First-principles data

Compound; Space group; Theory; Atomic volume [Å³/atom]; experiment
CsInCdBr6; P312, trigonal; DFT-LDA; 36.0; -
(O2)BiF6; P-1, triclinic; r2SCAN+rVV10; 13.5; -
Ti6NiBi2; P-62m; DFT (r2SCAN); 18.4; -
Cs3KAu2As2; Pm; DFT (PBEsol); 33.8; -
Er5Rh2B8; P-3m1, trigonal; DFT (r2SCAN); 13.0; -
AgCr2S4; Fd-3m; DFT (r2SCAN); 18.6; -
CeRhAs; Pnma, orthorhombic; HSE06+D3; 20.1; volume 19.92 Å³/atom (diffraction)
Fe2AsP; Pmc21; DFT (r2SCAN); 12.7; -